Computed values

C3H6LiO7P in P-1, #2
functional: HSE06
computed E_g: 4.7 eV

beta-As2Te3 in R-3m
functional: r2SCAN+D3(BJ)
lattice constant a: 4.045 Å
unit cell dimension c: 29.68 Å
crystal density: 6.309 g cm⁻³
average nearest-neighbor distance: 2.854 Å
minimum distance from Te to its nearest neighbors: 2.825 Å
largest Te–ligand distance in the first coordination shell: 2.972 Å
experiment: a = 4.047, c = 29.492 Å (300 K, powder diffraction); As2Te3 (monoclinic, C2/m): density 6.25 g/cm³

MgAu2Ga in P63/mmc
functional: PET-OMAD-S (machine-learned potential)
E_form: -0.4 eV/atom

Rb3ErSc2Se6 in C2/m, #12
functional: r2SCAN+rVV10 shifted to the HSE06 gap
refractive index at 589 nm normal to the ab plane: 2.39
refractive index for 589 nm light polarised parallel to the b-axis: 2.59
refractive index n_a at 589 nm: 2.59

TbGa6 in P4/nbm, #125
functional: r²SCAN
5d orbital population per Tb atom (occupied states): 2.2
E_F-referenced center of mass of the occupied Tb 5d partial DOS: -2.62 eV
4s orbital population per Ga atom (occupied states): 1.0
E_F-referenced center of mass of the occupied Ga 4s partial DOS: -6.61 eV
4p orbital population per Ga atom (occupied states): 2.0
E_F-referenced center of mass of the occupied Ga 4p partial DOS: -3.92 eV

AgAu4Zn5 in P4/mmm, #123
functional: r²SCAN
(ρλ)_max (worst transport axis): 10.4 ×10⁻¹⁶ Ω m²

Ca2Ge3O8 in C2/m, #12, O interstitial (O_i), at the allowed chemical potentials that minimize its formation energy
functional: r2SCAN with HSE06 band edges
defect formation energy ΔH_D,q (q = +2, E_F = E_V): 0.54 eV
defect formation energy ΔH_D,q (q = +1, E_F = E_V): 1.19 eV
defect formation energy ΔH_D,q (q = 0, E_F = E_V): 2.61 eV
defect formation energy ΔH_D,q (q = -1, E_F = E_V): 6.42 eV
defect formation energy ΔH_D,q (q = -2, E_F = E_V): 9.62 eV

Hf3Ti3CoTe2 in P-62m, #189
functional: r²SCAN
avg. Bader vol. (Hf): 17.0 Å^3
avg. Bader vol. (Ti): 13.7 Å^3
avg. Bader vol. (Co): 20.4 Å^3
avg. Bader vol. (Te): 29.1 Å^3

In6GaBi in P4/mmm, #123, substitutional Mg on the In site (Mg_In) (next to 4 Ga and 8 In), 1-in-24 replacement
functional: HSE06
density of states N(E) averaged over approximately E_F ± 0.4 eV: 0.383 states/eV per atom

Lu2In in P63/mmc, #194
functional: r²SCAN
magnetic moment per atom: 0.1 Bohr magnetons per atom

KHf(CO3)(PO4) in P21
functional: r²SCAN
convex hull distance ΔE_hull: 35 meV atom⁻¹
E_coh: 6.02 eV/atom
crystal density: 3.68 g cm⁻³
formation enthalpy with spin-orbit coupling: -2.552 eV/atom

Cs5OCl2F in Cmc21, #36
functional: r2SCAN+rVV10
E_form: -2.1 eV/atom

Zn4TeSSe2 in Cm, #8
functional: PET-OMat-S (machine-learned potential)
cell volume per atom: 24 Å3/atom

alpha-trizinc diphosphate, negative charge carriers (e⁻)
functional: r2SCAN+SOC
S (900 K, doping 1e+18 cm⁻³): -535 μV K⁻¹
S (900 K, doping 1e+19 cm⁻³): -339 μV K⁻¹
S (900 K, doping 1e+20 cm⁻³): -156 μV K⁻¹

Sr2Rh3PdGe4 in P-4m2, #115
functional: r²SCAN
(ρλ)_max (worst transport axis): 37.9 ×10⁻¹⁶ Ω m²

Nb4VS8 in P63/mmc, (0001) surface
functional: r2SCAN+rVV10
work function: 4.3 eV

Fe2PdAl3 in P4/mmm
functional: r²SCAN
avg. Bader vol. (Fe): 18.1 Å^3
avg. Bader vol. (Pd): 21.0 Å^3
avg. Bader vol. (Al): 6.7 Å^3

tetragonal TiAl(101) contact on cubic BAs(110)
functional: r2SCAN+rVV10 with HSE06 band edges
remark: this method failed a lab check: a barrier's change between two metals on one substrate
n-type Schottky barrier: 1.11 eV
p-type Schottky barrier: 0.64 eV

SrScGe in P4/nmm
functional: r²SCAN
density of states at the Fermi level: 0.12 per eV per atom

Ag2AuGeS4 in I-42m, #121
functional: r²SCAN
K_0: 67 GPa

guanajuatite (dibismuth triselenide)
functional: r2SCAN+rVV10
G-modulus: 14 GPa
elastic modulus: 36 GPa
experiment: Bi2Se3 (R-3m): Young's modulus 110.2 GPa (Se-deficient, Bi-rich, c-axis-oriented film on InP(111), nanoindentation)

1T-titanium disulphide in P-3m1, #164, interstitial Li atom (Li_i), at the allowed chemical potentials that minimize its formation energy
functional: r2SCAN+rVV10 with HSE06 band edges
defect formation energy ΔH_D,q (q = +1, E_F = E_V): -0.51 eV
defect formation energy ΔH_D,q (q = 0, E_F = E_V): 0.11 eV

fcc Cu(111) on a trigonal ZrSe2(0001) substrate
functional: r2SCAN+rVV10
remark: this method failed a lab check: work of separation
interfacial work of separation: 1.04 J m-2

C6H18Cl2N2Pd in C2/m, #12
functional: HSE12s
computed E_g: 4.4 eV

Ca2MgPt2Ga3 in Cm, #8
functional: r²SCAN
G-modulus: 30.8 GPa
elastic modulus: 79.8 GPa
transverse contraction ratio: 0.29
crystal density: 7.33 g cm⁻³
incompressibility K: 60.1 GPa
elastic anisotropy (universal index): 1.1

CaSn3Se4 in Cmmm, #65
functional: PBEsol+SOC
remark: doubtful: it includes the strain energy of another functional's geometry
E_form: -0.8 eV/atom

CrCo7 in P-6m2, #187
functional: r2SCAN+SOC
net spin magnetization: 1.09 T

Rb2NaMnF6 in I4/mmm, #139
functional: r2SCAN+U
principal component of the electric field gradient at the rubidium site: 1.67 ×10²¹ V/m²
η of the EFG at Rb: 0.00
size of the Rb NMR quadrupolar coupling C_Q: 5.38 MHz
highest pure quadrupole resonance frequency of rubidium: 2.69 MHz
principal component of the electric field gradient at the sodium site: -0.78 ×10²¹ V/m²
η of the EFG at Na: 0.00

LaPd2Si in Cmcm, #63
functional: r²SCAN
L*: 73
CIELAB a* (+ red, − green): 5
CIELAB b*: 6
CIELAB chroma C*: 8

cubic CrN(100) on a hexagonal InN(11-20) substrate
functional: r2SCAN+rVV10
interfacial work of separation: 1.66 J m-2
closest atomic contact across the interface: 2.08 Å
interfacial dipole shift: -0.49 eV

K2ReN3 in Cmcm
functional: r²SCAN
m_h* along b: 6.5 m_e
m*_h,∥c: 6.5 m_e

HfSi2O6 in C2/c, #15
functional: r²SCAN
−ΔE_rxn with solid Ni: 0.00 eV per Ni atom
first-step nickel uptake by weight of starting material: 0.0 %